BeCdHg2Te4 (space group #82)
functional: GGA-PBEsol
E_form: -0.24 eV/atom

CaLaIn2 (space group P4/mmm)
functional: r²SCAN
E_form: -0.60 eV/atom

MgPb2As2 (space group #36)
functional: r²SCAN+rVV10
E_form: -0.28 eV/atom

cubic distrontium silicide
functional: r²SCAN
E_form: -0.46 eV/atom
experiment: Sr2Si (Pnma): formation enthalpy -119.1 kJ/mol (powder, 298 K, Knudsen effusion mass spectrometry and weight loss)

AgCN (silver cyanide) (space group #183)
functional: PET-OMAD-S+D3(BJ) (machine-learned potential)
remark: doubtful: it relaxed to a cell whose proportions differ from the given one's by over 8%
E_form: 0.60 eV/atom
experiment: AgCN (R3m): formation enthalpy 33.8 kcal/mol (298 K)

LiVO2 (space group #8)
functional: r²SCAN+rVV10
E_form: -2.57 eV/atom

skutterudite CoAs3 (space group Im-3)
functional: vdW-DF3-opt2
E_form: -0.30 eV/atom

MgSc2MoO6 (space group R3)
functional: r²SCAN
E_form: -3.06 eV/atom

FeNb2O3 (space group #123)
functional: GGA-PBEsol
E_form: -1.75 eV/atom

LaTaN2O (space group Fmmm), started as Fmmm
functional: HSE
E_form: -2.09 eV/atom

SbVS4 (space group #12), 2D sheet, 1 layer
functional: rVV10
remark: doubtful: the cell's symmetry or starting geometry may have kept it from a lower structure
E_form: -0.50 eV/atom

Pb2Cd2S3Se (space group Pmm2)
functional: GGA-PBEsol
E_form: -0.41 eV/atom